First-principles data

HfZr (space group #62)
functional: PET-MAD, quasi-harmonic to first order, at constant pressure (on a structure that the potential relaxed and DFT didn't)
molar heat capacity C_p at 300 K using a machine-learning force field: 48.8 J/(mol K)

CdMnOF2 (space group #9)
functional: a learned potential, quasi-harmonic to first order, at constant pressure, on a structure that the potential relaxed and DFT didn't
molar heat capacity C_p at 300 K using a machine-learning force field: 108.5 J/(mol K)

PtCuAl2 (space group #10)
functional: PET-OMAD-S (machine-learned potential)
lowest optical-branch frequency at the BZ center (negative for an imaginary mode): 96.67 cm^-1
mean linear expansion coefficient α at 300 K: 10.43 10⁻⁶/K
macroscopic Grüneisen parameter at 300 K: 1.582
constant-pressure heat capacity at 300 K: 93.48 J/(mol K)
S_298.15: 128.60 J/(mol K)

Ho2RuGa (space group P4/mmm)
functional: PBEsol, harmonic
vibrational entropy at 298 K (PBEsol): 166.8 J/(mol K)
lowest cell-doubling zone-boundary phonon frequency from PBEsol (imaginary frequencies given as negative): 42 cm^-1
highest zone-centre vibrational frequency in PBEsol neglecting LO–TO splitting: 159 cm^-1
centroid of the PBEsol phonon density of states: 115 cm^-1
E_ZPE from PBEsol phonons: 21.3 meV per atom
PBEsol first phonon gap edge ratio (upper/lower, 1 if gapless): 1

Hf3Pt3Sb4 (space group #220), element: Sb
functional: a learned potential, harmonic, on a structure that the potential relaxed and DFT didn't
upper-to-lower edge frequency ratio of the lowest phonon band gap (machine-learning potential, 1 if no gap): 1
zero-point energy from a machine-learned potential: 23.8 meV per atom
harmonic lattice entropy at 298 K from ML force field phonons: 395 J/(mol K)
Sb phonon band center (MLIP): 150 cm^-1
1D u_rms (Sb, 298 K, ML potential): 0.070 Å

gallium arsenide (GaAs)
functional: PET-OMAD-S (machine-learned potential)
mean linear expansion coefficient α at 300 K: 6.289 10⁻⁶/K
macroscopic Grüneisen parameter at 300 K: 0.703
constant-pressure heat capacity at 300 K: 46.86 J/(mol K)
S_298.15: 67.66 J/(mol K)
lab value: linear thermal expansion coefficient 5.75 10⁻⁶/K (zincblende, 300 K), Grüneisen parameter 0.75 (high-temperature value, thermal expansion), heat capacity 46.2 J/(mol K) (298.15 K, evaluated compilation), standard entropy 15 cal/(mol K) (zincblende, 298 K)

Rb3AuGe4 (space group Pmmn)
functional: self-consistent phonons (a learned potential corrected by r²SCAN, on DFT's structure as the potential relaxed it when warm)
static-limit frequency of the lowest-lying mode that doubles the unit cell, from SCPH at 300 K with a machine-learned potential corrected to the r2SCAN level: 14 cm^-1
static-limit frequency of the softest q = 0 optical phonon at 300 K from SCPH with a machine-learned force field corrected to r²SCAN: 23 cm^-1
minimum static SCPH frequency in the supercell at 300 K with a machine-learned potential corrected to r2SCAN: 14 cm^-1
lattice vibrational entropy at T = 300 K (SCPH, ML force field corrected to r2SCAN): 382.4 J/(mol K)
vibrational free energy F_vib at T = 300 K (SCPH, r²SCAN-corrected ML potential): -69.2 meV per atom
SCPH volume V at T = 300 K with an interatomic potential corrected to the r2SCAN level: 34.09 Å³ per atom
lab value: volume 32.68 Å³/atom (diffraction)

Cs2AgTaSe4 (space group #44)
functional: PET-MAD, harmonic, on a structure that the potential relaxed and DFT didn't
upper-to-lower edge frequency ratio of the lowest phonon band gap (machine-learning potential, 1 if no gap): 1.13
zero-point energy from a machine-learned potential: 20.2 meV per atom
harmonic lattice entropy at 298 K from ML force field phonons: 388.8 J/(mol K)

AgScTe2 (space group R3m), element: Ag
functional: PET-OMAD, harmonic (on a structure that the potential relaxed and DFT didn't)
upper-to-lower edge frequency ratio of the lowest phonon band gap (machine-learning potential, 1 if no gap): 1.06
zero-point energy from a machine-learned potential: 21.6 meV per atom
harmonic lattice entropy at 298 K from ML force field phonons: 175.2 J/(mol K)
harmonic heat capacity at 298 K by a learned potential: 96.8 J/(mol K)
Ag phonon band center (MLIP): 85 cm^-1
1D u_rms (Ag, 298 K, ML potential): 0.155 Å

Li2Ni2TiO5 (space group #2)
functional: harmonic phonons (r²SCAN+U, with PBEsol+U's Born charges)
average vibrational frequency from r2SCAN with a Hubbard U correction: 357 cm^-1
phonon ω_max (r2SCAN+U): 694 cm^-1
r2SCAN+U ZPE: 66.4 meV per atom
C_V at 298 K (harmonic, r²SCAN+U): 193 J/(mol K)

Hf2RuPdSn2 (space group #115), element: Sn
functional: r²SCAN, harmonic, at constant volume
isochoric heat capacity at 298 K from r2SCAN harmonic lattice dynamics: 144.6 J/(mol K)

ScAlGaN3 (space group #156)
functional: PET-OMAD-S (machine-learned potential)
S_298.15: 94.80 J/(mol K)

YCoB4 (space group Pbam)
functional: a learned potential, quasi-harmonic to first order, at constant pressure, on a structure that the potential relaxed and DFT didn't
molar heat capacity C_p at 300 K using a machine-learning force field: 99.0 J/(mol K)

hexagonal-diamond germanium (Ge), at 6 GPa
functional: PBEsol
mean linear expansion coefficient α at 300 K: 2.913 10⁻⁶/K
in-plane (⊥ c) coefficient of linear thermal expansion at 300 K: 2.593 10⁻⁶/K
CTE ∥ c at 300 K: 3.551 10⁻⁶/K
macroscopic Grüneisen parameter at 300 K: 0.467
constant-pressure heat capacity at 300 K: 22.82 J/(mol K)
S_298.15: 31.45 J/(mol K)
lab value: Ge (Fd-3m): linear thermal expansion coefficient 5.8 10⁻⁶/K (p-type); Ge (Fd-3m) at ambient pressure: linear thermal expansion coefficient 5.7 10⁻⁶/K (300 K), linear thermal expansion coefficient 5.8 10⁻⁶/K (300 K), Grüneisen parameter 0.72 (298 K), heat capacity 23.4 J/(mol K) (293 K, listed as c_v); Ge (diamond cubic, Fd-3m) at ambient pressure: standard entropy 7.432 cal/(mol K) (298.15 K)

CsAc2CuS4 (space group #63), element: Cu
functional: PBEsol, harmonic, at constant volume
harmonic C_v(298 K) from PBEsol: 189.6 J/(mol K)

wurtzite magnesium oxide (MgO) (space group #186)
functional: PBEsol
mean linear expansion coefficient α at 300 K: 4.568 10⁻⁶/K
macroscopic Grüneisen parameter at 300 K: 0.564
constant-pressure heat capacity at 300 K: 36.56 J/(mol K)
S_298.15: 30.08 J/(mol K)
lab value: MgO (Fm-3m): linear thermal expansion coefficient 10.5 10⁻⁶/K (300 K, handbook value), standard entropy 6.4 cal/(mol K) (298 K, low-temperature heat capacity); MgO (periclase, Fm-3m): heat capacity 37.8 J/(mol K) (298 K); MgO (rock salt, Fm-3m): Grüneisen parameter 1.515 (293 K)

Sc2InN3 (space group #139)
functional: PET-OMAD-S (machine-learned potential)
S_298.15: 111.90 J/(mol K)

rock salt barium oxide (BaO)
functional: LDA
mean linear expansion coefficient α at 300 K: 12.48 10⁻⁶/K
macroscopic Grüneisen parameter at 300 K: 1.691
constant-pressure heat capacity at 300 K: 47.70 J/(mol K)
S_298.15: 70.58 J/(mol K)
lab value: linear thermal expansion coefficient 17.8 10⁻⁶/K (B1, 293 to 1148 K), Grüneisen parameter 1.555 (rock salt, 280 K), heat capacity 47.23 J/(mol K) (298.15 K), standard entropy 70.43 J/(mol K)

GaBP2 (space group P-4m2)
functional: PET-OMAD-S (machine-learned potential)
S_298.15: 75.16 J/(mol K)

gallium(III) sulfide (Ga2S3) (space group #167)
functional: PBEsol
lowest optical-branch frequency at the BZ center (negative for an imaginary mode): 72.59 cm^-1
mean linear expansion coefficient α at 300 K: 11.14 10⁻⁶/K
macroscopic Grüneisen parameter at 300 K: 1.502
constant-pressure heat capacity at 300 K: 115.05 J/(mol K)
S_298.15: 144.45 J/(mol K)
lab value: Ga2S3 (Cc): standard entropy 142.3 J/(mol K) (298 K); Ga2S3 (monoclinic ordered metal-deficient zinc blende, Cc): heat capacity 112.6 J/(mol K) (powder, 298 K, Tian-Calvet and relaxation calorimetry)

rock-salt TiC (space group Fm-3m)
functional: PBEsol
mean linear expansion coefficient α at 300 K: 5.565 10⁻⁶/K
macroscopic Grüneisen parameter at 300 K: 1.565
constant-pressure heat capacity at 300 K: 34.18 J/(mol K)
S_298.15: 23.80 J/(mol K)
lab value: linear thermal expansion coefficient 7.4 10⁻⁶/K (B1 (NaCl), MC_x), heat capacity 8 cal/(mol K) (298 K), standard entropy 24.2 J/(mol K) (298 K)

NaBe4P3 (space group #38), element: Na
functional: a learned potential, harmonic, at constant volume, on a structure that the potential relaxed and DFT didn't
harmonic heat capacity at 298 K by a learned potential: 157.6 J/(mol K)

Ir2AlGe2 (space group #164), element: Ge
functional: a learned potential, harmonic, at constant volume, on a structure that the potential relaxed and DFT didn't
harmonic heat capacity at 298 K by a learned potential: 116.5 J/(mol K)

Hf3ZrNi4Sn4 (space group P-43m)
functional: PET-OMAD-S (machine-learned potential)
mean linear expansion coefficient α at 300 K: 8.499 10⁻⁶/K
macroscopic Grüneisen parameter at 300 K: 1.503
constant-pressure heat capacity at 300 K: 286.3 J/(mol K)
S_298.15: 400.0 J/(mol K)